We ran r2SCAN+U on orthorhombic MnAl₂O₄ (space group Pnma) and found that its B0 is 155 GPa. When MnAl2O4 (Fd-3m) is measured, the bulk modulus is 200 GPa (single crystal, Brillouin scattering).
We ran r2SCAN meta-GGA on GdLu7O12 (space group I212121) (at 300 K) and found that its phonon thermal conductivity along the a axis is 12 W m-1 K-1, its lattice contribution to the b-axis thermal conductivity is 12 W m-1 K-1 and its phonon thermal conductivity parallel to c is 12 W m-1 K-1.
We ran HSE06 with spin–orbit coupling on tetragonal WO₃ (space group P4/nmm) and found that its intrinsic a-axis thermopower at 900 K is -684 μV/K.
When a hydrogen atom occupying a carbon lattice site in 3C-SiC (space group F4̄3m) is calculated with r2SCAN with HSE06 band edges (remark: further charges may be stable), the (3+/+) charge transition level above the VBM is 0.95 eV, the (3+/+) charge transition level below the CBM is 1.28 eV, the (+/0) charge transition level above the VBM is 2.09 eV and the (+/0) charge transition level below the CBM is 0.14 eV.